Computed values

Q: What does r²SCAN give for Ba$_2$Pt$_2$In$_3$Sn (space group #8)?
A: The V/N is 27.3 Å³ per atom.

Q: What does Stillinger-Weber (force field) give for Cd$_6$S$_2$Se$_3$Te (space group #6) (uniaxially strained by +1.6% along [001])?
A: The V/N is 27.9 Å³ per atom.

Task: estimate the r²SCAN result for CaZnGa$_2$Al (space group #119) (+1.5% (001) biaxial strain).
Answer: V/N 19.5 Å³ per atom

Q: What does HISS give for dititanium nitride (space group #166)?
A: The V/N is 12.2 Å³ per atom.
When Ti2N (I41/amd) is measured, the volume is 12.58 Å³/atom (diffraction).

Task: estimate the PBEsol result for Ti4Ir3PtGe4 (space group P-43m).
Answer: V/N 17.1 Å³ per atom

Task: estimate the CHGNet 0.3.0 (machine-learned potential) result for Ba$_2$HfSTe$_2$Se (space group #71).
Answer: V/N 33.4 Å³ per atom

Q: What does r²SCAN give for Bi$_2$TiO$_5$ (space group #8)?
A: The V/N is 15.5 Å³ per atom.

Q: What does r²SCAN+rVV10 give for elemental sulfur (space group #148)?
A: The V/N is 23.1 Å³ per atom.
Measurements on it find a volume of 24.10 Å³/atom (diffraction).